Compound; Symmetry; Case; Functional; Bulk modulus [GPa]; experimental value
HgZn2S2Te; P3m1; -; PBEsol; 60; -
Ta6MnNi2; I4/mcm; -; r2SCAN; 206; -
AgRbO2; Cmcm; -; r2SCAN; 32; -
tetragonal Nb4N3; -; -; r2SCAN; 301; -
NbOsSb; F-43m; -; r2SCAN+rVV10; 201; -
Ga2In2AlP5; I-4m2; -; PBE; 70; -
MoNb; P4/nmm; SL with (m, n) = (2, 2); MACE-MPA-0 (machine-learned potential); 243; -
L12 Cu3Pt; -; -; PBEsol; 198; -
CsFeO2; Fd-3m; -; r2SCAN; 82; -
rock salt AgBr; Fm-3m; -; PBEsol; 52; bulk modulus 40.6 GPa (rock salt, 298 K, adiabatic, ultrasonic pulse)
cervantite (SbO2); -; -; r2SCAN+rVV10; 112; bulk modulus 143 GPa (α)
Ir2RhAg; P3m1; -; PET-OMat-S (machine-learned potential); 211; -
Ni3PtCo3Fe; P-4m2; -; MACE-MPA-0 (machine-learned potential); 203; -
delafossite AgInO2; R-3m; at 4 GPa; PBEsol; 143; -
RuPtAgAl; F-43m; -; PET-OMAD-S (machine-learned potential); 199; -
Al4P3As; P-4m2; -; PBEsol; 83; -
Ga2Sc2ZnO7; P63mc; -; r2SCAN; 193; -
AcB2Cl; Immm; -; r2SCAN+rVV10; 86; -
zinc blende ZnO; -; -; PET-OMAD-S (machine-learned potential); 143; ZnO (wurtzite, P63mc): bulk modulus 142.4 GPa
Pd; -; -; EAM (force field); 195; bulk modulus 180.8 GPa (fcc)
PtHfSi; Pnma; -; PBEsol; 210; -
antifluorite Li2Te; -; -; PBEsol; 27; -
alpha-GeTe; R3m; (0001) biaxial strain, ε = -0.8%; PBEsol; 45; unstrained GeTe (R3m): bulk modulus 36.7 GPa (resonant ultrasound spectroscopy at room temperature)
Sr2Pb; Pnma; -; PBEsol; 23; -